First-principles data

| crystal | symmetry | system | method | remark | result | lab value |
|---|---|---|---|---|---|---|
| KMgCoCl5 | C2/c | - | r2SCAN+U+rVV10 | - | convex hull distance ΔE_hull 37 meV per atom; crystallographic density D_x 2.49 g cm⁻³ | - |
| Mg5CdO6 | #12 | V_O, site 8j at 0.24 0.18 0.24 | r2SCAN with HSE06 band edges | further charges may be stable | E(2+/+) - E_VBM 2.23 eV; E_CBM - E(2+/+) 2.33 eV; E(+/0) - E_VBM 2.72 eV; E_CBM - E(+/0) 1.84 eV | - |
| barium trititanate | #12 | - | r²SCAN | - | formation energy -3.4 eV per atom | - |
| Mg2GaSbN4 | #31 | Nd_Mg | r2SCAN with HSE06 band edges | 4f levels left out | E(+/0) - E_VBM 2.61 eV; E_CBM - E(+/0) 0.03 eV | - |
| Rb2ScSbSe4 | #10 | - | SevenNet-0 (machine-learned potential) | - | incompressibility 31 GPa | - |
| Mg2TaN3 | #12 | - | r²SCAN | - | magnetic moment per atom 0.0 μB/atom | - |
| V5Mo4Au | #123 | - | r2SCAN with spin–orbit coupling | - | magnetocrystalline anisotropy constant -1.21 MJ/m³; magnetic anisotropy energy (MAE) -0.55 meV per magnetic atom; spin contribution to the magnetization 0.16 T | - |
| TiS2 | I4/m | neutral S-on-Ti antisite, 36-atom cell | GGA-PBEsol | - | calculated largest spacing between adjacent energy levels near the Fermi level 0.249 eV; calculated energy gap between occupied and unoccupied states 0.249 eV | undoped TiS2 (C6, P-3m1): optical gap = 0.7 eV (298 K, Ti1+xS2, x near 0) |
| Si11Ta21Y14Zr54 glass | - | - | r²SCAN | a learned potential made the glass | dens. 7.629 g cm⁻³; mean coordination 12.057; bond length averaged over all bonds 3.164 Å; formation energy -0.023 eV per atom | - |
| CdHgZn3Se5 | #44 | +1% biaxial strain in the (001) plane | r²SCAN | - | distance from cadmium to the furthest atom in its first coordination sphere 2.643 Å; perpendicular strain ε_⊥ along the (001) normal -1.302 % | - |
| YSc2Sn | Cmcm | - | r²SCAN | - | Y 4d partial density of states at the Fermi level per eV per Y atom 0.97; Sc 3d partial density of states at the Fermi level per eV per Sc atom 0.65; Sn 5s partial density of states at the Fermi level per eV per Sn atom 0.007; Sn 5p partial density of states at the Fermi level per eV per Sn atom 0.11 | - |
| BiAuSe2 | #166 | - | r2SCAN+rVV10 | - | C11 46.0 GPa; C12 29.0 GPa; C13 52.1 GPa; C33 151 GPa; C44 0.7 GPa; C14 2.7 GPa | - |
| La3NiSi3(101) | #44 | Si-terminated, with La, Si, La and Ni beneath | r²SCAN | - | WF 3.4 eV | - |
| Cu2ZnSnS4 | I-42m | Zn vacancy, in the growth that favours it most | r2SCAN with HSE06 band edges | further charges may be stable | ΔH_f (E_F = E_VBM + E_g/2) 1.35 eV | - |
| manganese | #166 | +1% biaxial strain in the (0001) plane | PET-OMAD-S (machine-learned potential) | - | volume per atom 10 Å^3/atom | unstrained Mn (I-43m): volume = 12.20 Å³/atom (diffraction) |
| Zr8C4O3 | C2/m | - | isotropic Eliashberg theory in r2SCAN | - | superconducting critical temperature T_c (isotropic Migdal–Eliashberg, r2SCAN) 3.3 K | - |
| AuCu2SbS4 | #121 | Ni_Au, 1 in 4 | PET-OMat-S (machine-learned potential) | - | ΔE_sub -0.7 eV | - |
| Sr4Mg3F14 | #189 | - | r²SCAN | - | Kurtz–Perry effective second-harmonic generation coefficient d_KP 0.02 pm/V; maximum SHG coefficient d for parallel pump and harmonic polarizations 0.03 pm/V; Miller δ 0.015 pm/V | - |
| SnPt2S2Se4 | #156 | - | HSE06+D3(BJ) | - | formation energy -0.5 eV per atom | - |
| PZT 75/25 | #107 | - | r²SCAN | has imaginary modes; without LO-TO splitting | top zone-centre optical mode 820 cm^-1 | - |
| MgCoO3 | Fddd | - | r2SCAN+U | - | magnetic moment per atom 0.0 μB/atom | - |
| CdBeTe2 | #33 | - | r2SCAN+rVV10 | - | spontaneous polarisation 51.1 μC/cm2; barrier height for polarisation switching, upper bound 234 meV per atom; polar well depth ΔE per atom (upper bound) 234 meV per atom; upper limit of the intrinsic coercive field 40.1 MV/cm; energy of the nonpolar reference structure relative to the polar phase 234 meV per atom | - |
| BaAgTeF | #129 | - | HSE | - | electronic dielectric constant 5.52; refr. index 2.35; birefringence 0.299; sub-gap reflectivity R 0.162; electronic polarizability 14.0 Å³ per formula unit | - |
| ZnAl4As4Se | #160 | - | r²SCAN | signs depend on the cell's orientation | NLO coefficient d33 32.5 pm/V; NLO coefficient d22 -21.2 pm/V; NLO coefficient d31 -16.7 pm/V | - |
| Au3VSe4 | #215 | +1.5% biaxial strain in the (110) plane | r²SCAN | - | lowest zone-centre optic mode frequency (negative when imaginary) 24.97 cm^-1 | - |
| Rb3Ho2ErO6 | #12 | - | r²SCAN | - | hole effective mass along the a axis 1.9 mₑ; m_h* along b 1.9 mₑ; m_h* (⊥ ab plane) 3.5 mₑ | - |
| B4C3 | R-3m | - | r²SCAN | - | formation energy 0.4 eV per atom | - |
| Ba2Cu(AsO4)2 | #2 | - | r2SCAN+U | - | electric field gradient (EFG) V_zz at barium nuclei 7.54 ×10²¹ V/m²; EFG asymmetry parameter η at the Ba site 0.93; absolute value of eQV_zz/h at the barium nucleus 43.0 MHz; highest Ba NQR frequency 24.4 MHz; electric field gradient (EFG) V_zz at copper nuclei -8.04 ×10²¹ V/m²; EFG asymmetry parameter η at the Cu site 0.02 | - |
| RhIn4 | #123 | - | r²SCAN | - | ε_2^inter(0.5 eV) 40; ε_2^inter(0.75 eV) 50; ε_2^inter(1 eV) 34; ε_2^inter(1.25 eV) 21; ε_2^inter(1.5 eV) 19; ε_2^inter(2 eV) 14 | - |
| Bi4Ti3O12 | I4/mmm | holes | r2SCAN with spin–orbit coupling | - | Seebeck coefficient (1e+18 cm⁻³ doping, 600 K) 594 uV/K; Seebeck coefficient (1e+19 cm⁻³ doping, 600 K) 395 uV/K; Seebeck coefficient (1e+20 cm⁻³ doping, 600 K) 198 uV/K; Seebeck coefficient (1e+21 cm⁻³ doping, 600 K) 42 uV/K | - |
| AgIn3P2Se2 | P-4m2 | - | GW (G0W0@r2SCAN) | - | Z(VBM) 0.72; quasiparticle residue at the bottom of the conduction band 0.75 | - |
| beta-GeSe2 | P21/c | electrons | HSE | - | Seebeck coefficient (1e+18 cm⁻³ doping, 300 K) -518 uV/K; Seebeck coefficient (1e+19 cm⁻³ doping, 300 K) -324 uV/K; Seebeck coefficient (1e+20 cm⁻³ doping, 300 K) -152 uV/K; Seebeck coefficient (1e+21 cm⁻³ doping, 300 K) -22 uV/K | - |